Simulation summary

Cs₂RbAg₃Bi₂ in R3̄m, No. 166 | r²SCAN+rVV10 | cell volume per atom: 37 Å^3/atom
NbMo in Cmme, No. 67 | revPBE | calculated energy band gap: 0.0 eV
Rb2Bi2S3F2 in C2/m | r²SCAN+rVV10 | theoretical density: 5.39 g/cm^3 | E_compound − E_competing phases: -2 meV/atom | cohesive energy per atom: 3.55 eV/atom
SiSn in P6₃mc, No. 186 | GGA-PBEsol (remark: doubtful: the gap is so narrow that the bands may be crossed or inverted) | calculated energy band gap: 0.1 eV
NiSi₃P₄ in I4̄2m, No. 121, -3% biaxial strain in the (001) plane | PET-OMat-S+D3(BJ) (machine-learned potential) | directionally averaged lattice thermal conductivity κL at 300 K: 29.69 W/(m K) | κL perpendicular to c at 300 K: 29.68 W/(m K) | c-axis lattice thermal conductivity at 300 K: 29.71 W/(m K) | lattice thermal conductivity (κxx + κyy + κzz)/3 at 300 K with one isotope per element: 30.44 W/(m K) [expt.: unstrained NiSi3P4 (I-42m): thermal conductivity = 10 W/(m K) (polycrystal, 300 K, PPMS thermal transport option)]
Cd5Se4I2 in P-4m2 | optB86b-vdW | enthalpy of formation: -0.6 eV/atom
CaCdC₂O₆ in R3̄, No. 148 | HSE06@PBE | calculated energy band gap: 5.5 eV
Ti2VC3 in I4/mmm | PET-MAD-S 1.6 (machine-learned potential) | Hill shear modulus: 171.6 GPa | Young's modulus E in the Hill approximation: 415.3 GPa | elastic stiffness coefficient c11: 456.7 GPa | elastic stiffness coefficient c12: 156.3 GPa | elastic stiffness coefficient c13: 99.11 GPa | elastic stiffness coefficient c33: 528.0 GPa